Calculated properties

Ni5Si (Cmmm) (spin polarisation off) was studied in PBEsol+SOC, where its theoretical band gap equals 0.00 eV.
Ag3AuSe2 (R-3c) (lattice fixed to that of Na3AuSe2) was studied in HSE06 hybrid DFT, where its theoretical band gap equals 1.77 eV. In experiments on unstrained Ag3AuSe2 (I4132), the band gap is 0.9 eV (powder, diffuse reflectance).
Within r2SCAN+rVV10, CsTlZnBr4 (P21/m) is found to have a theoretical band gap of 3.94 eV.
Within DD-r2SCANH, karrooite (magnesium dititanate) (Cmcm) is found to have a theoretical band gap of 5.20 eV. Experiment gives it a band gap of 3.6 eV (298 K).
SrMgAlSn2 (I-4m2) was studied in r2SCAN meta-GGA, where its theoretical band gap equals 0.00 eV.
Within HSE06 hybrid DFT, MgZnSe2 (P3m1) (-1% strain applied along the [0001] axis) is found to have a theoretical band gap of 2.78 eV.
Within r2SCAN meta-GGA, Sc4NiIn3 (P4/mmm) (ferromagnetic (110) planes stacked antiferromagnetically) is found to have a theoretical band gap of 0.00 eV.
B4 magnesium selenide was studied in evGW0@PBEsol, where its theoretical band gap equals 4.28 eV. As measured, MgSe (zincblende, F-43m) has a band gap of 4.0 eV.
Within HSE06 hybrid DFT, KSb(SO4)2 (P21/c) is found to have a theoretical band gap of 6.00 eV.
Within HSE06 hybrid DFT, SrB2O3(OH)2 (P21) is found to have a theoretical band gap of 7.20 eV.
infinite-layer SrCuO2 (P4/mmm) (2 GPa) was studied in GGA-PBEsol, where its theoretical band gap equals 0.00 eV. In experiments on SrCuO2 (phase not stated) at ambient pressure, the optical gap is 1.8 eV.
CdB2SiO6 (R-3) (lattice fixed to that of CdB2GeO6) was studied in revPBE0, where its theoretical band gap equals 6.12 eV.
Within HSE06 hybrid DFT, AgInTeSe (Cc) is found to have a theoretical band gap of 0.92 eV.
Ag3IF2 (C2/m) was studied in HSE06 hybrid DFT, where its theoretical band gap equals 2.04 eV.
Within HSE06 hybrid DFT, RbBiBe2F8 (R32) is found to have a theoretical band gap of 7.05 eV.
Na2RbPS4 (I-42m) was studied in DD-r2SCANH, where its theoretical band gap equals 5.04 eV.